Simulation summary

Within DFT (r2SCAN), the ErZn12–AlN(000-1) interface is found to have a specific interfacial energy of 1.81 J/m².
hexagonal antiperovskite Ba3NSb was studied in r²SCAN+rVV10, where its V/N equals 32.5 Å³ per atom.
Within hybrid DFT (HSE06), Ca2AlGeP in P21/m is found to have a calculated lowest direct bandgap of 0.44 eV, a calculated fundamental gap including spin–orbit effects of 0.43 eV and a calculated Eg^dir (with SOC) of 0.43 eV.
Within r²SCAN+U+rVV10 shifted to the HSE06 gap, monoclinic Br6RbTi2 in #12 is found to have a calculated absorption onset relative to the band gap of 0.01 eV, an optical absorption edge at 10 μm⁻¹ (direct transitions only) of 0.88 eV, a coefficient of direct absorption for 589 nm light of 0.16 per μm and an ideal PCE at 0.5 μm absorber thickness (direct transitions only) of 12.7 %.
Within HSE06 with spin–orbit coupling, the In0.8125Al0.1875As0.8125P0.1875/InP heterojunction, coherently strained to (001)-oriented InP is found to have a CBO (InP relative to In0.8125Al0.1875As0.8125P0.1875) of 0.124 eV, a VBO (In0.8125Al0.1875As0.8125P0.1875 relative to InP) of 0.328 eV, a calculated energy gap of In0.8125Al0.1875As0.8125P0.1875 of 0.932 eV and a calculated energy gap of InP of 1.384 eV.
Fe on Al's site in amorphous LaAlO3 (mean over sites, Fermi level at the valence band's top, against bcc Fe and fcc Al) was studied in DFT (r2SCAN) (remark: the same calculation in HSE06 failed its lab check; a learned potential made the glass), where its formation energy of the defect with charge +1 equals 3.59 eV, its formation energy of the defect with charge 0 equals 4.30 eV, its formation energy of the defect with charge -1 equals 6.96 eV and its formation energy of the defect with charge -2 equals 10.71 eV.
monoclinic rubidium tellurate in #12 was studied in DFT (r2SCAN), where its hole mass 6° off the a-axis equals 5.5 mₑ, its effective hole mass along a direction tilted 6° from the normal to the a–b plane equals 11 mₑ and its mh* (∥ b) equals 16 mₑ.
Within revTPSS, the neutral Se vacancy in orthorhombic Pb4S3Se in #65 (vs. pure elements, 32 atoms/cell) (remark: doubtful: it includes the strain energy of another functional's geometry) is found to have an energy of formation of 2.36 eV.
Within DFT (r2SCAN), tetragonal Cu3N5Sr6 in #105 is found to have an E_above_hull of 0.0 meV/atom, an E_coh of 3.93 eV atom⁻¹ and a mass per unit volume of 4.79 g/cc.
Within DFT (r2SCAN), orthorhombic Hf2N2Sc in #71 is found to have an optical dielectric constant (real part, 633 nm) of 2.2 and an ε2 at 633 nm of 11.
tetragonal Mg5Sc2Y in #139 was studied in DFT (r2SCAN), where its normalized volume derivative of the magnetic moment, (V/M)(dM/dV) equals 0.26 and its modulus of hydrostatic compression equals 46.1 GPa.
Within hybrid DFT (HSE06), Si substituting for In in tetragonal InPd2Zn in #123 (substituted fraction x = 1/8) is found to have an electronic density of states near the Fermi level (within about 0.4 eV) of 0.270 states/eV per atom.
Within r²SCAN+rVV10, monoclinic AuCu2Se2 in #14 is found to have a V/N of 18.7 Å³ per atom.
Within DFT (r2SCAN), monoclinic B4MnMo3 in #6 is found to have an EFG Vzz (Mn) of -0.87 ×10²¹ V/m², an EFG asymmetry parameter η at the Mn site of 0.65, a magnitude of e²qQ/h at the Mn site of 6.93 MHz and a highest ν_NQR(Mn) of 1.94 MHz.
Within PBEsol+DMFT, hexagonal Ni7Zr in #187 is found to have a largest screened d-shell local moment in the paramagnetic phase of 0.277 μ_B, a largest instantaneous d-shell magnetic moment of 1.050 μ_B and a quasiparticle mass renormalisation of 1.822.
trigonal HgTe2Zn in #156 ((11-20) biaxial strain, ε = -1.5%) was studied in DFT (r2SCAN), where its lowest optical-branch frequency at the BZ center (negative for an imaginary mode) equals 15.19 1/cm.
Within SevenNet-l3i5 (machine-learned potential), trigonal Ag2Ga2ScSr in #164 (remark: without LO-TO splitting) is found to have an ω_max(Γ) of 167 1/cm.
WO3 in R3c was studied in r²SCAN+rVV10, where its shear modulus equals 36 GPa and its Young's modulus of elasticity equals 85 GPa.
Sr8SbP4 in C2/m was studied in r²SCAN+rVV10, where its heat of formation equals -1.12 eV atom⁻¹.
Within DFT (r2SCAN), triclinic Fe3Ga2Si3 in #2 is found to have an E_above_hull of 68 meV/atom, an E_coh of 4.36 eV atom⁻¹ and a mass per unit volume of 6.67 g/cc.
Within r²SCAN+U, BaCoV2O8 in P-3 is found to have a ratio of bulk to shear moduli (K/G) of 1.21, a longitudinal sound velocity of 4.71 km s⁻¹, a transverse sound velocity of 2.95 km s⁻¹, an average acoustic velocity of 3.25 km s⁻¹, a Debye temp. of 406 K and a minimum lattice contribution to the thermal conductivity of 1.0 W/(m K).
tetragonal CaFeMg30O32 in #123 was studied in r²SCAN+U, where its DOS effective mass md* of the conduction band equals 1.3 mₑ, its effective density of states at the conduction band edge at 300 K equals 3.8e+19 per cm³, its energy offset of the next same-spin conduction band equals 0.00 eV, its absolute energy difference between the majority- and minority-spin conduction band edges equals 0.00 eV, its valence band DOS mass equals 13 mₑ and its valence-band effective DOS at 300 K equals 1.2e+21 per cm³.
Within r²SCAN+rVV10, a (011) slab of orthorhombic S2Sc2Te in #71 is found to have a γ_surf of 0.51 J/m².
Within DFT-PBEsol, hexagonal AlGaPt2Zr2 in #187 is found to have a V/N of 16.8 Å³ per atom.
The Nb vacancy in monoclinic Mg2N3Nb in #15 (in the growth limit that most favours this defect) was studied in r²SCAN with HSE06 band edges (remark: further charges may be stable), where its defect formation energy at the valence band maximum (q = +3) equals 3.08 eV, its defect formation energy at the valence band maximum (q = +2) equals 4.78 eV, its defect formation energy at the valence band maximum (q = +1) equals 4.85 eV, its defect formation energy at the valence band maximum (q = -2) equals 10.41 eV, its defect formation energy at the valence band maximum (q = -3) equals 11.30 eV and its defect formation energy at the valence band maximum (q = -4) equals 12.58 eV.
orthorhombic Ba4SeTe3 in #47 (300 K) was studied in r²SCAN+rVV10, where its intragranular κ_lat along the a axis (grain size 100 nm) equals 3.0 W/(m K), its b-axis lattice thermal conductivity of a single 100 nm grain equals 3.3 W/(m K) and its phonon thermal conductivity in the c direction inside one 100 nm grain equals 2.9 W/(m K).
Within HSE06 with spin–orbit coupling, electron transport in tetragonal Al2CS in #122 is found to have a Seebeck coefficient at 300 K and a carrier concentration of 1e+18 cm⁻³ of -353 μV K⁻¹, a Seebeck coefficient at 300 K and a carrier concentration of 1e+19 cm⁻³ of -168 μV K⁻¹ and a Seebeck coefficient at 300 K and a carrier concentration of 1e+20 cm⁻³ of -52 μV K⁻¹.
monoclinic Cd2CsK3Pb2 in #6 was studied in DFT (r2SCAN), where its shortest Cd–Pb bond length equals 2.85 Å, its shortest K–Pb bond length equals 3.74 Å, its shortest Cs–Pb bond length equals 3.88 Å and its K–K nearest-neighbor distance equals 3.91 Å.
F substituting for O in monoclinic O5SiSrTi in #15 (4e site (0, 0.06, 0.25)) was studied in r²SCAN with HSE06 band edges (remark: further charges may be stable; Its formation energy is below zero at every Fermi level, so either the crystal takes up this defect in bulk, or a competing phase that would limit it isn't listed), where its zero-phonon line for hole capture in charge state 0 equals 3.70 eV, its Franck-Condon shift dFC for capture of a hole by a center of charge 0 equals 1.03 eV, its mean phonon energy ħω for hole capture at q = 0 equals 89 meV, its lower limit on the Huang–Rhys factor for hole capture by a center of charge 0 equals 11.5, its classical barrier for nonradiative hole capture in charge state 0 equals 1.74 eV and its Eem (radiative h⁺ capture, initial charge 0) equals 2.67 eV.
rhombohedral LiNbO6S in #146 was studied in DFT-PBEsol, where its C33 equals 333.3 GPa, its C44 equals 157.6 GPa, its Poisson's ratio (Voigt–Reuss–Hill average) equals 0.175, its polycrystalline longitudinal sound velocity equals 8.562 km s⁻¹, its speed of sound (shear waves, polycrystal) equals 5.372 km s⁻¹ and its Debye temperature (elastic) equals 831.1 K.
orthorhombic F5Fr3Li2 in #42 was studied in r²SCAN shifted to the HSE06 gap with spin–orbit coupling, where its optical absorption edge at 1 μm⁻¹ (direct transitions only) equals 7.02 eV, its calculated absorption onset relative to the band gap equals 0.42 eV, its optical absorption edge at 10 μm⁻¹ (direct transitions only) equals 8.11 eV, its coefficient of direct absorption for 589 nm light equals 0.00 per μm and its ideal PCE at 0.5 μm absorber thickness (direct transitions only) equals 0.0 %.
In the lab, YOCl (P4/nmm) shows a formation enthalpy of -1005 kJ/mol (powder, 298 K, solution calorimetry in 4 N HCl). PbFCl-type yttrium oxychloride was studied in MACE-MPA-0 (machine-learned potential), where its heat of formation equals -3.20 eV atom⁻¹.